zinc-blende MgTe by revPBE0 => calculated E_gap 4.0 eV; vs expt.: band gap 3.6 eV
Li4Ni3Ti3O7(TeO6)(TeO3) (Cm) by HSE06 hybrid DFT => calculated E_gap 2.9 eV
Ca3Pm3Tl2ON (P4mm, No. 99) by r2SCAN+rVV10 (remark: 4f levels left out) => calculated E_gap 0.0 eV
MgAgHf2Zr2Pd2 (P4mm, No. 99), m/n superlattice, m = 2, n = 2 by GGA-PBEsol => calculated E_gap 0.0 eV
Sr(SCN)2 (C2/c, No. 15) by HSE06 hybrid DFT => calculated E_gap 5.0 eV
Sr2Sc2O5 (P4/mmm), -1.5% biaxial strain in the (100) plane by HSE06 hybrid DFT => calculated E_gap 3.6 eV
La7Co2In3 (Cmmm) by HSE06 hybrid DFT => calculated E_gap 0.0 eV
CsRa2BiO5 (Immm, No. 71) by HSE06 hybrid DFT => calculated E_gap 2.6 eV
KLuFeO3 (Cmcm, No. 63) by HSE06 hybrid DFT => calculated E_gap 2.6 eV
HfZr2N4 (Cmcm, No. 63) by HSE06 hybrid DFT => calculated E_gap 0.8 eV
La2N (P-3m1, No. 164) by HSE06 hybrid DFT => calculated E_gap 0.0 eV
Be7O6S (P63) by r2SCAN+rVV10 => calculated E_gap 7.0 eV
Mo19FeSi40 (C222, No. 21) by HSE06 hybrid DFT => calculated E_gap 0.0 eV
TiPt6Sn (P4/mmm, No. 123) by HSE06 hybrid DFT => calculated E_gap 0.0 eV
FeNi4Ge3 (P4/mmm, No. 123) by GGA-PBEsol => calculated E_gap 0.0 eV
LaAu4In (F-43m, No. 216) by HSE06 hybrid DFT => calculated E_gap 0.0 eV
monoclinic double perovskite Sr2CrSbO6 (C2/m, No. 12) by HSE06 hybrid DFT => calculated E_gap 3.4 eV
VCu7 (Fm-3m) by DFT-LDA => calculated E_gap 0.0 eV
La2Mg4PtCu (Amm2, No. 38) by r2SCAN meta-GGA => calculated E_gap 0.0 eV
orthorhombic CsPbBr3, +1% axial strain in the [001] direction by HSE06 hybrid DFT => calculated E_gap 3.8 eV
In3Ga2AlP4Sb2 (Cm) by HSE06 hybrid DFT => calculated E_gap 0.3 eV
ordered In0.5Al1.5NSb (R3m, No. 160) by GGA-PBEsol => calculated E_gap 0.0 eV
K3NaTa4O12 (Im-3m) by DD-RSH-CAM with spin-orbit coupling => calculated E_gap 4.5 eV
La3Mg2TaO9 (P21/c) by r2SCAN meta-GGA => calculated E_gap 4.2 eV; vs expt.: LaMg0.6667Ta0.3333O3 (alloy, perovskite): optical gap 4.6 eV (powder, diffuse reflectance)
Ta7Mo (Cmmm, No. 65), (010) plane strained biaxially by -0.8% by HSE06 hybrid DFT => calculated E_gap 0.0 eV
ordered Hg0.75Zn0.25Te (Pm, No. 6), -3.6% axial strain in the [100] direction by PBE0-1/3 => calculated E_gap 1.7 eV
AlPS2Se2 (P1, No. 1) by HSE06 hybrid DFT => calculated E_gap 2.8 eV
AgAuCl4 (C2/m), +4.5% uniaxial strain along [001], other dimensions held by evGW0@r2SCAN => calculated E_gap 3.4 eV
LiBaAlP2 (C2/m, No. 12) by HSE06 hybrid DFT => calculated E_gap 1.4 eV
Rb2KRhCl6 (P-3m1, No. 164) by HSE06 hybrid DFT => calculated E_gap 3.5 eV
1T-TaS2 (P-3m1), +2% uniaxial strain along [11-20] by rVV10 => calculated E_gap 0.0 eV
LuTaN2O (Pmc2_1, No. 26) by DD-RSH-CAM => calculated E_gap 2.8 eV